{"formula": "Al2ZnTe4", "sg": "P-42m, #111", "case": "Ga_Zn defect, 1 in 4", "xc": "HSE", "calculated largest energy gap near the Fermi level [eV]": 1.405, "calculated occupied-unoccupied gap [eV]": 0.000}
{"formula": "Cd3S2Se", "sg": "P63mc", "xc": "RS-DDH", "calculated largest energy gap near the Fermi level [eV]": 1.762, "calculated occupied-unoccupied gap [eV]": 1.762}
{"formula": "RhAs3", "sg": "Im-3", "xc": "N12-SX", "calculated largest energy gap near the Fermi level [eV]": 0.306, "calculated occupied-unoccupied gap [eV]": 0.306}
{"formula": "MnFrO6At", "sg": "P312, #149", "case": "Fr_i⁰ defect, 27-atom cell", "xc": "BEEF-vdW", "remark": "not the ground state", "calculated largest energy gap near the Fermi level [eV]": 0.533, "calculated occupied-unoccupied gap [eV]": 0.000}
{"formula": "Ag2GeS3", "sg": "Cm, #8", "xc": "optB88-vdW", "calculated largest energy gap near the Fermi level [eV]": 0.575, "calculated occupied-unoccupied gap [eV]": 0.575, "observed": "Ag2GeS3 (Cmc21): optical gap 2.04 eV (extrapolated as for an indirect gap, at an unstated temperature, by diffuse reflectance, on a polycrystalline sample)"}
{"formula": "AlNaPO4F", "sg": "C2/c, #15", "xc": "HSE", "calculated largest energy gap near the Fermi level [eV]": 7.688, "calculated occupied-unoccupied gap [eV]": 7.688}
{"formula": "Sc4S5Se", "sg": "C2/m", "case": "Ca substituting for Sc (next to 5 S and 1 Se), 6.25% Ca", "xc": "HSE", "calculated largest energy gap near the Fermi level [eV]": 0.734, "calculated occupied-unoccupied gap [eV]": 0.000}
{"formula": "zinc-blende BeSe", "sg": "F-43m", "xc": "DD-PBE0", "calculated largest energy gap near the Fermi level [eV]": 3.815, "calculated occupied-unoccupied gap [eV]": 3.815, "observed": "band gap 4.3 eV (adamantine, 300 K)"}
{"formula": "TiLi2N2", "sg": "P-3m1, #164", "case": "O_i⁰ defect, 45-atom cell", "xc": "mBJ", "calculated largest energy gap near the Fermi level [eV]": 1.317, "calculated occupied-unoccupied gap [eV]": 0.000}
{"formula": "CdZn3O4", "sg": "Pmn21", "xc": "HSE", "calculated largest energy gap near the Fermi level [eV]": 1.999, "calculated occupied-unoccupied gap [eV]": 1.999, "observed": "CdZn3O4 (alloy, P63mc): band gap 2.46 eV (film, near-band-edge luminescence)"}